DFT results

ScTiO [P4/nmm] | r2SCAN meta-GGA | E_form: -2.11 eV per atom
MgMn4Ta4Nb4O24 [P1] | r²SCAN+U | E_form: -2.85 eV per atom
Cd2OSe [I-42d] | DFT-LDA (remark: doubtful: it includes the strain energy of another functional's geometry) | E_form: -0.80 eV per atom
strontium zirconium trioxide [Pnma] | revPBE+D3 | E_form: -3.30 eV per atom [measured: formation enthalpy = -1778.2 kJ/mol (298 K)]
Tl2Sn2Se3 [C2/m] | r²SCAN+rVV10 | E_form: -0.44 eV per atom
HgInI [P3m1] | r²SCAN+rVV10 | E_form: -0.29 eV per atom
CaLaPtSi3 [Fmmm] | r2SCAN meta-GGA | E_form: -0.99 eV per atom
HfPtCu [Pnma] | r2SCAN meta-GGA | E_form: -0.81 eV per atom
B2 ScPt [Pm-3m] | r2SCAN meta-GGA | E_form: -1.32 eV per atom [measured: formation enthalpy = -209.6 kJ/mol]
CaAg2Sn [Pmmn] | DFT (PBEsol) | E_form: -0.38 eV per atom
MnAu3Al2 [Cmmm] | r2SCAN meta-GGA | E_form: -0.33 eV per atom
NbCu [P4/mmm] | MACE-MPA-0 (machine-learned potential) | E_form: 0.07 eV per atom
C10S2Cl6 [Pc] | r²SCAN+rVV10 | E_form: -0.01 eV per atom
Cs2PbF6 [Fm-3m] | DFT (PBEsol) | E_form: -2.42 eV per atom
Sr3Ca3Ag4Zn2 [C2/m] | r²SCAN+D3(BJ) | E_form: -0.20 eV per atom
Cs5OBr2 [C2] | r²SCAN+rVV10 | E_form: -1.41 eV per atom
RuLiO3 [Pmmm] | DFT (PBEsol) | E_form: -1.20 eV per atom
LiZrGe [P4/nmm] | r²SCAN+D4 | E_form: -0.67 eV per atom
Rb3Cr3SeS5 [Cm] | HSE06 hybrid DFT | E_form: -1.14 eV per atom
Heusler Co2VGa | r²SCAN+D4 | E_form: -0.34 eV per atom [measured: formation enthalpy = -113.6 kJ/mol (powder, 298 K, high-temperature direct synthesis calorimetry)]
Al2PON3 [P2_1/m] | r2SCAN meta-GGA | E_form: -1.59 eV per atom
CoPtNi3Al3 [P4mm] | DFT (PBEsol) | E_form: -0.53 eV per atom
Ba3In(BO3)3 [R-3] | HSE06 hybrid DFT | E_form: -2.69 eV per atom
HfMoSn2Se8 [C2/m], sheet, 1 layer | r²SCAN+rVV10 (remark: not the ground state) | E_form: -0.59 eV per atom
Sr4GaON3 [Pbca] | r2SCAN meta-GGA | E_form: -1.22 eV per atom
BaPdGe3 [Cmcm] | r2SCAN meta-GGA | E_form: -0.56 eV per atom
C6H10Cl2N4 [P2_1/c] | r²SCAN+rVV10 | E_form: -0.28 eV per atom
La3Pd3Si [C2/m] | r2SCAN meta-GGA | E_form: -0.85 eV per atom
Fe2Ge3 [P-4c2] | LAK | E_form: 0.33 eV per atom
CaLaIn [P3m1] | r2SCAN meta-GGA | E_form: -0.49 eV per atom
YSc6Mg [P-6m2] | r2SCAN meta-GGA | E_form: 0.06 eV per atom
GeSiON2 [Cm] | r2SCAN meta-GGA | E_form: -1.24 eV per atom